A substitutionally disordered alloy of VₓCr₁₋ₓB₂ (x = 0.5) (P6/mmm, #191) was studied in r2SCAN meta-GGA, where its ΔEf equals -0.55 eV per atom.
Ti₂Hg (I4/mmm, #139) was studied in r2SCAN meta-GGA, where its average volume per atom equals 18.0 Å³ per atom.
Within r²SCAN with spin–orbit coupling, Cs4Th2(P2S6)3 (P-1) is found to have a valence-band spin splitting of 0.00 meV, a coefficient α of the SOC-induced valence-band spin splitting of 0.00 eV Å, a conduction-band spin splitting of 0.00 meV and a spin-splitting coefficient α for conduction electrons of 0.00 eV Å.
Within r2SCAN meta-GGA, SrMnFeAs2 (I-4m2) is found to have a B/G ratio of 2.07, a longitudinal elastic wave velocity (vl) of 4.09 km s⁻¹, a transverse speed of sound of 2.21 km s⁻¹, an average sound speed v_avg of 2.47 km s⁻¹, a ΘD of 268 K and a κph,min of 0.63 W/(m K).
Within HSE06 hybrid DFT, Na2CdGeSe2Te2 (Fmm2) is found to have a theoretical direct band gap of 1.164 eV.
GaN (P42/mnm) (at 4 GPa) was studied in PET-MAD-S 1.6 (machine-learned potential), where its average volume per atom equals 11.6 Å³ per atom. As measured, GaN (P63mc) at ambient pressure has a volume of 11.52 Å³/atom (diffraction).
C₁₄H₁₆N₆O₂ (Cc, #9) was studied in r²SCAN+rVV10, where its shortest H–N bond length equals 1.03 Å, its shortest H–O bond length equals 1.03 Å, its shortest C–H bond length equals 1.08 Å, its shortest C–O bond length equals 1.23 Å and its shortest C–N bond length equals 1.29 Å.
Within r²SCAN+D3(BJ), MgCu₂HfTe₄ (I4̄2m, #121) (under biaxial strain of -3% in the (001) plane) (remark: without LO-TO splitting) is found to have a highest optical phonon frequency at Γ of 271 cm⁻¹.